Calculated properties

Crystal	Space group	Case	Theory	Remark	Volume [Å³/atom]	expt.
NbWAl	Imma	-	GGA-PBEsol	-	16.3	-
Sc2NaInSe4	P2/m	-	GGA-PBEsol	-	23.5	-
Ba2IrZnO6	Fm-3m	biaxially strained by -2% in the (001) plane	HSE	not the ground state	13.0	-
SrCuMg(PO4)2	P-1	-	r²SCAN	-	11.6	-
Fe2CoGe	P4/mmm	-0.5% biaxial strain in the (100) plane	PET-OMat-S (machine-learned potential)	-	11.8	-
scandium(III) selenide	Immm	-	LDA	-	22.7	-
Hf3Rh4In	R-3m	-	r²SCAN	-	17.1	-
Gd3InO6	Ia-3	-	r²SCAN	-	15.1	-
VCrMoMn	P4_2/mmc	-	GGA-PBEsol	-	12.4	-
Nb4SiCN2	Pmm2	-	r²SCAN	-	12.6	-
Zr8In4AlGa3	I4/mmm	-	GGA-PBEsol	-	19.8	-
double perovskite Sr2MgReO6	-	-	r²SCAN	-	12.2	Sr2MgReO6 (I4/mmm): volume = 12.30 Å³/atom (diffraction)